DFT results

- triclinic Cu2Fe3Sn(PO4)6 (space group P1): r²SCAN+U energy above hull 58 meV/atom, density 3.75 g/cm³, formation energy with spin-orbit coupling -2.037 eV/atom
- trigonal vanadium iron silicide (VFe3Si2) (space group P-3m1): r2SCAN bulk modulus 239 GPa
- Bi2Mo3O12 (space group P21/c), interstitial Bi: HSE06 transition level above valence band (+3/+2) 2.67 eV, transition level below conduction band (+3/+2) 1.01 eV
- orthorhombic Mn-Rh-Ir compound MnRh4Ir (space group Cmmm): r2SCAN width of hyperbolic range 0.00 eV, mean interband ε2 from 800 to 2500 nm 91
- monoclinic Fe2Sb2O7 (space group C2/m): PBEsol (remark: not the ground state) lowest optical phonon at the zone centre (negative if imaginary) -65.15 cm⁻¹
- alpha-quartz SiO2: BKS (force field) volume 12.7 Å³ per atom; vs measured: volume = 12.55 Å³/atom (diffraction)
- monoclinic Au-In-Bi compound AuIn8Bi2 (space group C2/m): r2SCAN unscreened plasma energy of free electrons 4.61 eV, least unscreened plasma energy over polarisations 3.17 eV, lowest plasmon 10.97 eV, plasmonic quality −ε1/ε2 at 633 nm 0.88, sunlight absorbed by an opaque piece 24 %, daylight through a 10 nm film 16 %
- Te2As2S (space group R-3m): LDA (remark: doubtful) hole mass (harmonic mean over directions) 0.335 m_e
- monoclinic W-Co-Pt compound W2CoPt8 (space group C2/m): r2SCAN resistivity times mean free path along worst axis 18.6 ×10⁻¹⁶ Ω m², spin polarisation of current 12 %
- monoclinic In2Ga4Te3S3 (space group Cm), sheet, layer count 2: rVV10 cleavage energy 0.40 J/m²
- orthorhombic scandium indium boride (Sc2InB2) (space group Cmmm): r2SCAN field gradient Vzz (Sc) -1.68 ×10²¹ V/m², field gradient's asymmetry (Sc) 0.61, quadrupole coupling size (Sc) 8.96 MHz, highest NQR line (Sc) 1.84 MHz, field gradient Vzz (In) 2.90 ×10²¹ V/m², field gradient's asymmetry (In) 0.66
- CaMg5P4 (space group P-3m1): PBEsol lowest optical phonon at the zone centre (negative if imaginary) 90.83 cm⁻¹, mean electronic relative permittivity 8.716, mean lattice thermal conductivity at 300 K 3.358 W/(m K), lattice thermal conductivity across the c axis at 300 K 3.323 W/(m K), lattice thermal conductivity along the c axis at 300 K 3.429 W/(m K), mean lattice thermal conductivity at 300 K with a single isotope of each element 3.399 W/(m K)
- orthorhombic Cu-Ir compound CuIr3 (space group Cmmm): PBEsol lowest optical phonon at the zone centre (negative if imaginary) 60.87 cm⁻¹
- triclinic bismuth manganese vanadium oxide (BiMnVO5) (space group P-1), Mn 2p3/2 core level: r²SCAN+U binding energy from the valence band top 642.22 eV
- orpiment (As2S3), Pr substituting for As, 4e (0.1, 0.31, 0.23), under optimal growth conditions for forming this defect: r²SCAN+rVV10 with HSE06 band edges (remark: further charges may be stable) formation energy with Fermi level at valence band top (charge +2) -0.24 eV, formation energy with Fermi level at valence band top (charge 0) 1.22 eV, formation energy with Fermi level at valence band top (charge -1) 3.50 eV
- NiAuAl2 (space group P4/mmm): r2SCAN states at Fermi level with spin-orbit coupling 0.23 per eV per atom
- RbPm(SeO4)2 (space group P-3): r2SCAN formation energy -1.66 eV per atom
- BaZn2GaAl (space group I4mm): r2SCAN states at the Fermi level per eV per atom of its element (Ba 5d) 0.65, states at the Fermi level per eV per atom of its element (Zn 3d) 0.012, states at the Fermi level per eV per atom of its element (Ga 4s) 0.040, states at the Fermi level per eV per atom of its element (Ga 4p) 0.55, states at the Fermi level per eV per atom of its element (Al 3p) 0.52
- Co2MnSi(211) on a SrCaSi(001) substrate: r²SCAN+rVV10 (remark: this method failed a lab check: work of separation) work of separation 1.97 J/m²
- orthorhombic Cs4TeI2 (space group Cmmm): r2SCAN shear modulus 3 GPa, Young's modulus 7 GPa
- rhombohedral Sr-Ag-In compound SrAgIn2 (space group R-3m): r2SCAN unscreened plasma energy of free electrons 4.55 eV, least unscreened plasma energy over polarisations 2.59 eV, lowest plasmon 10.47 eV, plasmonic quality −ε1/ε2 at 633 nm 0.31, sunlight absorbed by an opaque piece 43 %, daylight through a 10 nm film 44 %
- monoclinic lanthanum gallium germanide (La2GaGe2) (space group C2/m): r2SCAN electrons per atom (filled shells, Ga 4p) 2.0, band centre from the Fermi level (filled shells, Ga 4p) -3.14 eV, electrons per atom (filled shells, Ge 4s) 1.3, band centre from the Fermi level (filled shells, Ge 4s) -8.50 eV, electrons per atom (filled shells, Ge 4p) 2.8, band centre from the Fermi level (filled shells, Ge 4p) -2.45 eV
- monoclinic Sc4Ta2Ge3C3 (space group C2/c): r2SCAN mean Bader basin volume (Sc) 10.4 Å³, mean Bader basin volume (Ta) 13.7 Å³, mean Bader basin volume (Ge) 24.5 Å³, mean Bader basin volume (C) 14.8 Å³
- D019 Fe3Ga (space group P63/mmc), (10-10) surface: r2SCAN work function 4.63 eV